Computed values

compound	symmetry	case	method	remark	result	experiment
AgCuO2	C2/m	-	r²SCAN	-	modulus of elasticity in shear 18.0 GPa; modulus of elasticity 49.5 GPa; Poisson's ratio 0.37; D_calc 7.03 g/cm3; B 50.3 GPa; universal anisotropy index A^U 12	bulk modulus = 118.2 GPa (high-pressure X-ray powder diffraction to 36 GPa)
magnesium beryllium sulfide (MgBeS₂)	I4̄2d	wavelength: 248, thickness: 2000, diameter: 50, bias: 3, gap: HSE06, bands: semilocal	a photodiode's simulation (drift-diffusion, with HSE06's gap and AMSET on r2SCAN's bands)	-	PD bandwidth 2.62 GHz; quantum efficiency at a wavelength of 248 nm 3 %; efficiency-bandwidth product 0.07 GHz; photodiode saturation current density 367.1 A/cm²	-
Rb2Pb(CO3)2	R-3m	-	r²SCAN	-	dNN(C–O) 1.29 angstrom; dNN(Pb–O) 2.53 angstrom; dNN(Rb–O) 2.95 angstrom	-
La₂AgAu₃Zn₄ intermetallic	P4̄m2	-	r²SCAN	-	n(Au 5d) per atom summed over filled states 9.7; band center ε_5d − EF of occupied Au states -4.95 eV; n(Zn 3d) per atom summed over filled states 10; band center ε_3d − EF of occupied Zn states -7.47 eV	-
ordered K₁.₅Na₀.₅Se₂O₅	Pm	-	r²SCAN	doubtful: two programs disagree under PBEsol	c lattice constant 7.592 angstrom	-
titanium vanadium carbide (Ti₅VC₅)	C2/m	N interstitial (Nᵢ)	r²SCAN	-	single-atom nitrogen binding energy in the host 4.25 eV; excess volume of the cell with one added N atom over the pristine cell -0.3 Å^3; Δμ_tot of the cell upon incorporation of a single N atom 0.00 μ_B	-
CoAs₂O₄	P4₂/m	-	r2SCAN+U	-	dNN(As–O) 1.73 angstrom; dNN(Co–O) 2.04 angstrom	-
Sr₂Rh₃Ga intermetallic	R3̄m	-	r²SCAN	-	unscreened free-electron (Drude) plasma energy 3.87 eV; unscreened plasma energy (minimum over polarisation directions) 3.66 eV; lowest plasmon energy 9.88 eV; −ε′/ε″ (633 nm) 0.12; total solar absorptance of an opaque surface 41 %; VLT (10 nm film) 25 %	-
Co21Sn2B6	Fm-3m	(111) surface	r²SCAN	-	γ_surf 2.06 J/m²	-
barium lanthanum fluoride (BaLa₂F₈)	C2/m	-	r²SCAN	-	average Bader charge of Ba 1.74 e; average Bader charge of La 2.39 e; average Bader charge of F -0.81 e	-
silver oxide (Ag₃O)	P3̄1m	-	r²SCAN	-	average linear thermal expansion coefficient at 300 K 16.1 ppm/K; fully quasi-harmonic thermal expansion coefficient at 300 K 18.0 ppm/K; thermodynamic Gruneisen parameter (300 K) 2.04; thermal pressure coefficient γV at 300 K 5.2 MPa/K; ΔVZP/V_static 0.60 % of volume; V(300 K) 15.50 A^3/atom	volume = 15.16 Å³/atom (diffraction)
ZrTaO4	P21/c	-	r²SCAN	-	DOS at the Fermi level 0.49 per eV per atom	-
CrCuKO₄F	Pna2₁	-	r²SCAN	-	average volume per atom 14.8 A^3/atom	-
FeGeP6	C2/m	-	r²SCAN	-	average volume per atom 16.1 A^3/atom	-
TlMn2S4	P2/m	-	r²SCAN	-	saturation magnetisation μ_0M_s 0.51 T; Fermi-level spin polarization 100 %	-
I4/mmm TiH2(101) on Fddd TiSi2(001)	-	-	r2SCAN+rVV10	-	work of separation (WoS) 2.61 J/m²; minimum distance across the interface d_min 1.90 angstrom; work function difference (TiH₂ minus TiSi₂) 0.400 eV	-
non-crystalline tin zinc indium oxide (Zn/(Sn+Zn+In) = 0.34, In/(Sn+Zn+In) = 0.21)	-	-	r2SCAN with HSE06's shift	a learned potential made the glass	optical constant n at 633 nm 2.087	-
La₂CoCu₂ intermetallic	C2/m	-	r²SCAN	-	net magnetic moment μ 0.00 Bohr magnetons per atom	-
Co₃Ni intermetallic	C2/m	-	r²SCAN	-	NN Co–Co separation 2.46 angstrom; dNN(Co–Ni) 2.47 angstrom	-
monoclinic hafnium dioxide	-	neutral O vacancy defect (VO) (on the site with bonds of Hf 2.14, Hf 2.16, Hf 2.24, Hf 2.25 Å), q = 0	RPA+ on r2SCAN's orbitals	this method missed its lab check	formation energy with respect to 1/2 O₂ in the gas phase 6.83 eV	-
AgZnSn intermetallic	I4/mmm	-	r²SCAN	-	R at λ = 450 nm 77 %; R at λ = 550 nm 75 %; R at λ = 633 nm 77 %; R at λ = 650 nm 78 %	-
rhodium zinc boride (Rh₇Zn₅B₃)	Pmma	-	GGA-PBEsol	-	maximum phonon energy 83 meV	-
SrPb₄ intermetallic	I4/mmm	-	HSE06	-	average volume per atom 35.8 A^3/atom	-
ScAuZn₂ intermetallic	F4̄3m	-	r²SCAN	-	elastic tensor component C11 120 GPa; elastic tensor component C12 102 GPa; elastic tensor component C44 50.2 GPa	-
hexagonal Laves phase Os₂La	-	-	GGA-PBE	-	formation enthalpy -0.04 eV/atom	-
GaSrSbO	P6₃mc	-	r²SCAN	-	elastic tensor component C11 114 GPa; elastic tensor component C12 41.5 GPa; elastic tensor component C13 23.8 GPa; elastic tensor component C33 78.8 GPa; elastic tensor component C44 25.7 GPa	-
SnP2	Cmmm	119Sn Mössbauer spectrum	r²SCAN	-	δ(Sn) relative to CaSnO₃ or SnO₂ 2.69 mm/s; Sn quadrupole splitting 1.01 mm/s; EFG Vzz (Sn) -12.1 ×10²¹ V/m²; Sn quadrupolar asymmetry parameter ηQ 0.17	-
rhombohedral LaFeO3	R-3c	-	HSE06	-	largest unsigned sphere-projected magnetic moment among iron sites 3.97 μ_B	LaFeO3 (orthorhombic perovskite, Pnma): ordered moment = 4.6 μB (for Fe)
copper manganese titanium sulfide (Cu₂MnTi₃S₈)	R3̄m	-	r²SCAN	-	average Bader charge of Cu 0.63 e; average Bader charge of Mn 1.32 e; average Bader charge of Ti 1.83 e; average Bader charge of S -1.01 e	-
manganese arsenide (Mn₃As₂)	C2/m	(101)-oriented surface, outermost layer As, subsurface As and 2 Mn	r²SCAN	-	γ_surf 1.04 J/m²	-
InGaZnO₄ (IGZO)	P2/m	substitutional Mg on the Zn site complexed with substitutional Hf on the In site (MgZn–HfIn), modeled as an ordered alloy	HSE06	-	binding energy Eb (Fermi level at the valence band maximum, positive if bound) 0.06 eV; binding energy Eb (Fermi level in the middle of the gap, positive if bound) 0.06 eV; binding energy Eb (Fermi level at the conduction band minimum, positive if bound) 0.06 eV; binding energy Eb (neutral defects, positive if bound) 0.06 eV	-
monoclinic wolframite-type copper(II) tungstate	P2/c	T = 600 K	r²SCAN	-	frequency at 50% cumulative lattice thermal conductivity 73 cm⁻¹; frequency at 90% cumulative lattice thermal conductivity 368 cm⁻¹	-